formula, source, volume of the unit cell [Å³]
"Co2CrGa (Fm-3m, 16 atoms per cell, polycrystal, 295 K, powder X-ray diffraction)", measured, 191.6
"Au (fcc, Fm-3m, 4 atoms per cell)", measured, 67.92
"W5Ge3 (D8m W5Si3-type, I4/mcm, 32 atoms per cell, high-pressure synthesised phase)", measured, 473.5
"ThCo2Ge2 (ThCr2Si2 type, I4/mmm, 10 atoms per cell)", measured, 167.7
"YbF2 (CaF2 type, Fm-3m, Z = 4)", measured, 175.5
"Ba2NaCu3O6 (Fmmm, Z = 8, diffraction)", measured, 1388
"ScAl3 (Cu3Au type, Pm-3m, Z = 1)", measured, 68.92
"H8C6NClO2 (P21/c, 72 atoms per cell, 291 K, diffraction)", measured, 737.9